DFT results

Crystal  Symmetry  Case  measured  Method  Volume [Å³/atom]
SnGeTe2  R-3m, rhombohedral  +1% biaxial strain in the (11-20) plane  -  MACE-MPA-0 (machine-learned potential)  30.1
RbAgTe  P4/nmm, tetragonal  -  -  HSEsol  31.7
AcTh2PS4  Pna2_1, orthorhombic  -  -  r2SCAN+rVV10  24.4
Cd2Os(CN)6  P-31m  -  -  r2SCAN+rVV10  15.2
ScTeCl  C2/m, monoclinic  -  -  r2SCAN+rVV10  28.5
α-cesium hydrogen difluoride  I4/mcm, tetragonal  -  -  SCAN  17.9
osmium disulfide  P4_2/mnm, tetragonal  -  OsS2 (Pa-3): volume 14.79 Å³/atom (diffraction)  PW91  17.8
InSnF3  C2/m, monoclinic  -  -  DFT (r2SCAN)  20.9
Al2NP  Pmc2_1, orthorhombic  -  -  DFT-PBEsol  14.7
ZrTaC2  P4/mmm, tetragonal  -  -  DFT-PBE  12.0
Zn4TeS3  P-43m  -  -  PET-MAD-S 1.6 (machine-learned potential)  21.7
CaRuP  P4/nmm, tetragonal  -  -  DFT (r2SCAN)  18.5
Ba2As  R-3m, rhombohedral  -  Ba2As (I4/mmm): volume 38.07 Å³/atom (diffraction)  r2SCAN+rVV10  52.5
RaHfS3  P63/mmc  -  -  r2SCAN+rVV10  25.8
AgNi2F6  P2_1/c, monoclinic  -  -  r2SCAN+U  12.2
K3W4O13  I4/mmm, tetragonal  -  -  DFT (r2SCAN)  12.8
Ca4La2SiTe5  P-3m1, trigonal  -  -  r2SCAN+rVV10  32.2
Sc3AlN4  I4/mmm, tetragonal  -1% biaxial strain in the (001) plane  -  MACE-MPA-0 (machine-learned potential)  10.6
BeHF  P2_1/c, monoclinic  -  -  r2SCAN+rVV10  9.6
Sc2AgRh  P4/mmm  -  -  DFT (LDA)  17.0
MgHgS2  P-4m2, tetragonal  -3% uniaxial strain along [001]  -  DFT-PBEsol  23.7
rubidium tellurate  P4_122, tetragonal  -  -  DFT (r2SCAN)  19.1
K  Im-3m  -  volume 72.23 Å³/atom (78 K, diffraction)  RPBE  67.6
AlBAs2  P-4m2, tetragonal  -  -  DFT (LDA)  17.6
CuTaMo2S6  P6_3/mcm, hexagonal  -  -  r2SCAN+rVV10  16.9
BaPdH3  P4/mbm  -  -  DFT-PBEsol  12.4
MnTh2N2  I4/mmm, tetragonal  no spin  -  r2SCAN+rVV10  20.3
LaHo2Ni2  C2/m  -  -  DFT (r2SCAN)  23.0
α-Zr  P63/mmc  -  volume 23.28 Å³/atom (diffraction)  DFT (r2SCAN)  23.5
joséite-B (Bi4Te2S)  -  -  -  vdW-DF-cx  31.8
RuVN2  P-6m2  -  -  DFT-PBEsol  9.0
Li3LuP2  P-3m1  -  -  DFT (r2SCAN)  15.4